Computed values

| Compound | Space group | System | experiment | Theory | Remark | Theoretical bandgap energy [eV] |
|---|---|---|---|---|---|---|
| Rh-Cu compound RhCu2 | #164 | - | - | DFT-r2SCAN | - | 0.00 |
| ordered Zn0.5Cd0.5H2F4 | #22 | - | - | DFT (LDA) | - | 4.55 |
| Mo2TiSi3 | Amm2 | -1.5% uniaxial strain along [010] | - | DFT-HSE06 | - | 0.00 |
| ordered Cu2GeTe0.5S0.5Se2 | #8 | -1% isotropic strain within the (010) plane | - | HSE12 | - | 1.29 |
| B4C | Cm | on the r2SCAN structure | B4C (R-3m): band gap = 2.09 eV (boron carbide, exact stoichiometry not stated; later revised value) | G0W0@HSE06 | - | 4.22 |
| barium hydride BaH2 | #194 | - | - | DFT-HSE06 | - | 2.67 |
| barium osmium bismuth oxide Ba2OsBiO6 | #148 | at 1.5 gigapascals | - | HISS | not the ground state | 2.75 |
| calcium iodide CaI2 | #164 | using the r2SCAN-rVV10 relaxed structure | band gap = 6.0 eV | LC-ωPBE | - | 9.44 |
| Y3Au3Ag3In2Ga | #44 | - | - | DFT-HSE06 | - | 0.00 |
| BN | F-43m | +0.8% biaxial strain in the (110) plane | unstrained BN (zincblende, F-43m): band gap = 6.22 eV | DFT-r2SCAN | - | 4.90 |
| TaW3N4 | Amm2 | - | - | HSE03+SOC | - | 0.00 |
| titanium tantalum nitride Ti3TaN | #221 | - | - | HISS+SOC | - | 0.00 |
| calcium magnesium nitride CaMg2N2 | #164 | - | band gap = 3.2 eV (trigonal P-3m1, powder, 300 K, diffuse reflectance) | DFT-HSE06 | - | 3.30 |
| Ta2Se3 | P21/m | (010) surface, 10.1 Å film | - | DFT-HSE06 | - | 0.51 |
| Ca-Pd-Au compound Ca6Pd3Au | #11 | - | - | DFT-r2SCAN | - | 0.00 |
| magnesium molybdenum oxide MgMo2O7 | #4 | - | - | DFT-HSE06 | - | 5.13 |
| T′-phase Sm2CuO4 | - | - | optical gap = 1.2 eV | DFT-HSE06 | 4f levels left out | 2.44 |
| double perovskite Ca2ScSbO6 | - | - | - | DFT-HSE06 | - | 5.79 |
| thallium nickel plutonium sulfide TlNiPu2S4 | #63 | - | - | DFT-r2SCAN | - | 0.00 |
| potassium tin bromide K6SnBr8 | #148 | - | - | r²SCAN+rVV10 | - | 3.74 |
| zircon LuVO4 | - | (001) in-plane biaxial strain of +3%, no out-of-plane cell relaxation | unstrained LuVO4 (I41/amd): band gap = 3.87 eV (luminescence excitation spectra) | DFT-HSE06 | - | 4.56 |
| scandium selenide ScSe5 | #14 | - | - | DFT-HSE06 | - | 1.67 |
| PbSiC3 | #160 | in the unit cell of GeSiC3 | - | DFT (LDA) | - | 0.00 |
| mercury selenide HgSe | #154 | -2.25% axial strain along [1-100] at fixed cross-section | unstrained HgSe (F-43m): band gap = 0.0 eV (zero-gap material) | DFT-PBEsol | - | 0.55 |
| YTaO2(TeO3)2 | #64 | - | - | DFT-HSE06 | - | 4.27 |
| Ta2PtC | P63/mmc | - | - | DFT-r2SCAN | - | 0.00 |
| barium carbide BaC2 | #12 | - | - | DFT-PBEsol | - | 2.00 |
| ordered AlTa0.75Nb0.25O4 | #5 | - | - | DFT-HSE06 | - | 4.83 |
| Ni-Zn compound Ni3Zn7 | #12 | - | - | DFT-r2SCAN | - | 0.00 |
| Hf-Ti-Bi compound Hf2TiBi | #63 | - | - | DFT-r2SCAN | - | 0.00 |
| Ba4Ag4Si2Te9 | #55 | - | - | DFT-HSE06 | - | 0.97 |
| chromium zinc phosphide CrZn3P4 | #14 | - | - | r²SCAN+rVV10 | - | 0.00 |